We ran r²SCAN+rVV10 on TiSnS2Se2 [C2/m] (biaxial ε_∥ = +0.8%, (100) plane) and found that its N(E) within ~0.2 eV of E_F is 0.193 states/eV per atom, its strain energy E_s is 1.090 meV atom⁻¹ and its mean biaxial stress (tension positive) is 0.943 GPa.

When Zn8TeSe7 [F-43m] is calculated with DFT (r2SCAN) (remark: signs depend on the cell's orientation), the lattice-mediated part of the Pockels coefficient r41 is 0.18 pm/V.

We ran r²SCAN+rVV10 on Mg2CdTeSe2 [Cmc21] and found that its nearest-neighbour Mg–Se distance is 2.57 Å, its nearest-neighbour Cd–Se distance is 2.66 Å and its nearest-neighbour Mg–Te distance is 2.78 Å.

We ran DFT (r2SCAN) on Pd8GaSn2 [Immm] and found that its Pd 4d projected DOS at the Fermi level (states/eV per Pd atom) is 0.20, its Ga 4s projected DOS at the Fermi level (states/eV per Ga atom) is 0.071, its Ga 4p projected DOS at the Fermi level (states/eV per Ga atom) is 0.31, its Sn 5s projected DOS at the Fermi level (states/eV per Sn atom) is 0.072 and its Sn 5p projected DOS at the Fermi level (states/eV per Sn atom) is 0.33.

When a neutral rubidium vacancy defect (VRb) in Rb2OsF6 [P-3m1] (supercell size: 27 atoms, reference: pure elements) is calculated with DFT (PBEsol), the formation energy E_f is 2.94 eV.

We ran DFT (r2SCAN) on ScFeIr2 [Fm-3m] and found that its density ρ is 13.40 g/cm^3, its E_coh per atom is 6.30 eV/atom and its total density of states (TDOS) at E_F is 0.231 per eV per atom.

We ran DFT (r2SCAN) on CaAl2As2 [R-3m] (remark: without LO-TO splitting) and found that its highest Γ-point phonon frequency is 430 cm-1.

We ran DFT (PBEsol) on nickel disilicide (NiSi2) [Fm-3m] ((110) in-plane biaxial strain of -2.25%, no out-of-plane cell relaxation) and found that its N(E) within ~0.2 eV of E_F is 0.293 states/eV per atom, its ⟨v_F⟩ is 6.185 10⁵ m/s, its direction-averaged Drude plasma frequency is 5.390 eV, its orientationally averaged ρλ figure of merit is 13.12 10⁻¹⁶ Ω m², its strain energy E_s is 15.96 meV atom⁻¹ and its mean biaxial stress (tension positive) is -9.317 GPa. When unstrained NiSi2 (Fm-3m) is measured, the plasma energy is 4.6 eV.

We ran r²SCAN+U on Ni2GeF8 [C2/m] and found that its 11 component of the elastic stiffness tensor in Voigt notation is 163 GPa, its 12 component of the elastic stiffness tensor in Voigt notation is 31.9 GPa, its 13 component of the elastic stiffness tensor in Voigt notation is 50.2 GPa, its 22 component of the elastic stiffness tensor in Voigt notation is 237 GPa, its 23 component of the elastic stiffness tensor in Voigt notation is 43.1 GPa and its 33 component of the elastic stiffness tensor in Voigt notation is 165 GPa.

We ran hybrid DFT (HSE06) on orthorhombic tungsten diphosphide (biaxial ε_∥ = -2%, (100) plane) and found that its average volume per atom is 14.1 Å³/atom. In experiments on unstrained WP2 (Cmc21), the volume is 14.64 Å³/atom (diffraction).

When PtTe [R3m] is calculated with DFT-LDA (remark: doubtful: it includes the strain energy of another functional's geometry), the E_form is -0.26 eV/atom.

We ran HSE03 on GeTiO4 [C2221] (same cell size and shape as GeSiO4) and found that its theoretical minimum direct energy gap is 5.686 eV.